First-principles data

## Cs3BAs2 (P2_1/c, monoclinic)
r2SCAN+rVV10 results
magnetization M: 0.00 Bohr magnetons per atom

## ThMn2P2 (P2_1/m, monoclinic)
r2SCAN meta-GGA results
magnetization M: 0.00 Bohr magnetons per atom

## ordered Mg0.5Zn0.5O (P3m1, trigonal), (0001) plane strained biaxially by +1.5%
GGA-PBEsol results
perpendicular strain ε_⊥ along the (0001) normal: -1.987 %

## BiSb3Se4Te2, I at the Se position (site 4 of 4) in a sheet, substitution level 1/8
HSE06 hybrid DFT results
remark: doubtful
E_vac − E_F: 4.53 eV

## ordered Sn0.5Ge0.5S (Pmn2_1, orthorhombic)
DFT-LDA results
lowest ω_opt(Γ) (< 0 if imaginary): 48.14 cm⁻¹

## ordered Ge1.5Si1.5N4 (R-3m, rhombohedral), +1.2% strain applied along the [0001] axis
PBE+D3(BJ) results
computed energy band gap: 2.49 eV

## HfTi2O3 (P-62m, hexagonal)
r2SCAN meta-GGA results
magnetization M: 0.00 Bohr magnetons per atom

## Mn(BF4)F (C2/c, monoclinic)
r2SCAN+U results
D_calc: 2.73 g cm⁻³

## Co2O3 (R-3c), no spin
r2SCAN+rVV10 results
mean atomic volume: 8.3 A^3/atom

## MgPdTe (F-43m, cubic)
r2SCAN+rVV10 results
enthalpy of formation: -0.73 eV per atom

## LaGe2O5F (Cm, monoclinic)
HSE06 hybrid DFT results
computed energy band gap: 6.00 eV

## KI2O5F (Pc)
r2SCAN+rVV10 results
D_calc: 4.02 g cm⁻³
cohesive energy (E_coh): 3.02 eV per atom

## TiIr3 (I4/mmm, tetragonal)
r2SCAN meta-GGA results
lowest ω_opt(Γ) (< 0 if imaginary): 104.4 cm⁻¹
phonon-limited in-plane resistivity ρ_ab at 300 K: 23.25 μΩ·cm
c-axis resistivity due to electron-phonon scattering at 300 K: 21.97 μΩ·cm
electron-phonon interaction constant lambda: 0.511
300 K electron mean free path: 4.561 nm

## LuUO4 (R-3m)
r2SCAN+rVV10 results
magnetization M: 0.00 Bohr magnetons per atom

## ordered TaNiGe0.125Si0.875 (Pm, monoclinic)
r2SCAN meta-GGA results
enthalpy of formation: -0.57 eV per atom

## SrPtH2 (R-3m, rhombohedral)
HSE06 hybrid DFT results
enthalpy of formation: -0.66 eV per atom

## IrCuAl2 (P4/mmm)
r2SCAN meta-GGA results
enthalpy of formation: -0.64 eV per atom

## Ge2N2O (Cmc2_1, orthorhombic), uniaxially strained by -1.5% along [001], zero transverse strain
MACE-MPA-0 (machine-learned potential) results
ΔE vs. the undeformed cell: 2.074 meV atom⁻¹
uniaxial tensile stress (negative in compression): -3.148 GPa

## YCo5 (P6/mmm, hexagonal), transition: Curie
PBE force theorem results
Curie-Weiss temperature Θ_CW from force-theorem exchange parameters: 1288 K
force-theorem magnon bandwidth: 651 meV
magnon stiffness calculated with the force theorem: 663 meV Å²

## TiTa2Ru3 (P4/mmm, tetragonal)
PET-OMAD-S (machine-learned potential) results
lowest ω_opt(Γ) (< 0 if imaginary): 79.26 cm⁻¹

## KIn(SO4)2 (R-3, rhombohedral)
r2SCAN meta-GGA results
D_calc: 3.51 g cm⁻³
energy relative to the most stable decomposition products: -35 meV atom⁻¹
cohesive energy (E_coh): 4.42 eV per atom

## Cs2TlBiI6 (R-3, rhombohedral)
r2SCAN+rVV10 results
enthalpy of formation: -1.07 eV per atom

## half-Heusler LiAlSi, +2% biaxial strain parallel to (110), zero out-of-plane strain
GGA-PBEsol results
lowest ω_opt(Γ) (< 0 if imaginary): 326.0 cm⁻¹

## β-Si3N4 (P6_3/m, hexagonal), P63 starting geometry
GGA-PBE results
computed minimum vertical band gap: 4.542 eV
expt.: Si3N4 (c (cubic), Fd-3m): band gap 4.8 eV

## LiFe(PO4)(OH) (P-1)
r2SCAN+rVV10 results
D_calc: 3.36 g cm⁻³
energy relative to the most stable decomposition products: -13 meV atom⁻¹
cohesive energy (E_coh): 5.06 eV per atom
expt.: density 3.288 g/cm³ (tavorite)

## K2S (Fm-3m, cubic), at a pressure of 1.5 GPa
PET-MAD-S 1.6 (machine-learned potential) results
mean atomic volume: 31.5 A^3/atom
expt.: K2S (Fm-3m) at ambient pressure: volume 33.65 Å³/atom (diffraction)

## InMo3Te3 (P6_3/m, hexagonal)
PBEsol, at 300 K with vibrations results
PBEsol volume at 300 K including vibrational effects: 24.98 A^3/atom

## Tl4(CO3)Cl2 (Amm2, orthorhombic)
GGA-PBEsol results
enthalpy of formation: -1.06 eV per atom

## PbSn2 (Fm-3m, cubic), at the lattice parameters of PtSn2
GGA-PBE results
remark: doubtful
near-Fermi-level density of states (DOS, window half-width ≈ 0.2 eV): 0.406 states/eV per atom

## IrSn2 (Fm-3m, cubic)
r2SCAN meta-GGA results
enthalpy of formation: -0.30 eV per atom

## Na2CrO3 (Cmc2_1, orthorhombic)
r2SCAN+U results
remark: the magnetic order is undecided
largest atomic magnetic moment: 1.53 μB
magnetic polarization J: 0.29 T
energy advantage of parallel spin alignment over the best alternative arrangement: 0.0 meV per magnetic atom

## ordered KLiTe0.25S0.75 (I4mm, tetragonal)
PET-OMAD-S (machine-learned potential) results
Hill-averaged shear modulus G_H: 15.77 GPa
aggregate Young's modulus Y (VRH): 39.07 GPa
ω_max(Γ) of the simulation cell: 414.6 cm⁻¹
ΔE_mix vs. P4/nmm KLiTe and P4/nmm KLiS: 27.42 meV atom⁻¹
isotropic Poisson ratio (VRH): 0.239
aggregate compressional wave velocity V_P: 4.341 km/s